monoclinic Ba<sub>2</sub>O<sub>6</sub>RhSr (space group C2/m) by r2SCAN meta-GGA -> effective electron mass at 2° to the a* axis 0.89 m_e, electron effective mass m<sub>e</sub>* at 2° from c 1.6 m_e, conduction-band effective mass along b 1.7 m_e
CaRu2SiGe (space group I4mm) by HISS (remark: without LO-TO splitting) -> highest Γ-point phonon frequency 408 cm⁻¹
rhombohedral Al<sub>2</sub>As<sub>7</sub>BGa<sub>4</sub> (space group R3m) by DFT-LDA (remark: doubtful: it includes the strain energy of another functional's geometry) -> E<sub>f</sub> -0.22 eV per atom
rhombohedral AsBPSb (space group R3m) by r2SCAN meta-GGA (remark: doubtful: it includes the strain energy of another functional's geometry) -> E<sub>f</sub> 0.01 eV per atom
orthorhombic OPdRb<sub>2</sub>Se (space group Imm2) by PET-OMat-S (machine-learned potential) -> lowest ω<sub>opt</sub>(Γ) (< 0 if imaginary) 44.49 cm⁻¹
orthorhombic As<sub>6</sub>Ca<sub>5</sub>Si<sub>2</sub> (space group Pbam) by r2SCAN meta-GGA -> energy above the convex hull 26 meV per atom, energy of cohesion 3.90 eV per atom, density ρ 3.80 g/cm3
rhombohedral Cl<sub>6</sub>MgNp (space group R-3) by HSE06 hybrid DFT -> theoretical minimum vertical gap between the valence and conduction bands 3.36 eV
zircon-type O<sub>4</sub>SiZr, Cu<sub>i</sub> migration, 1+ charge state by r2SCAN meta-GGA (remark: this method missed its lab check) -> migration energy barrier in the [0 0 1] direction 0.04 eV
awaruite (FeNi<sub>3</sub>) by HSE06 hybrid DFT -> N(E) within ~0.4 eV of E<sub>F</sub> 0.256 states/eV per atom, degree of spin polarisation around E<sub>F</sub> -18.08 %, maximum local spin moment 3.526 Bohr magnetons; vs measured: ordered moment 3 μB (for Fe, ordered alloy, approximate value, neutron scattering)
purple plague (Al<sub>2</sub>Au), -1% (111) biaxial strain by SCAN -> volume 17.6 Å³/atom; vs measured: unstrained Al2Au (Fm-3m): volume 18.00 Å³/atom (diffraction)
orthorhombic H<sub>2</sub>O<sub>3</sub>Po (space group P2<sub>1</sub>2<sub>1</sub>2<sub>1</sub>) by r²SCAN+rVV10 -> principal component of the electric field gradient at the polonium site -53.1 ×10²¹ V/m², electric field gradient asymmetry η at the polonium nucleus 0.21
CaAu8Al4 (space group I4/mmm) by r2SCAN meta-GGA (remark: metallic, and in good metals electrons carry most of the heat) -> ratio of bulk modulus to shear modulus 3.73, longitudinal speed of sound 3.49 km/s, transverse elastic wave velocity v<sub>t</sub> 1.55 km/s, average speed of sound 1.75 km/s, θ<sub>D</sub> 200 K, minimal lattice thermal conductivity (k<sub>min</sub>) 0.54 W m⁻¹ K⁻¹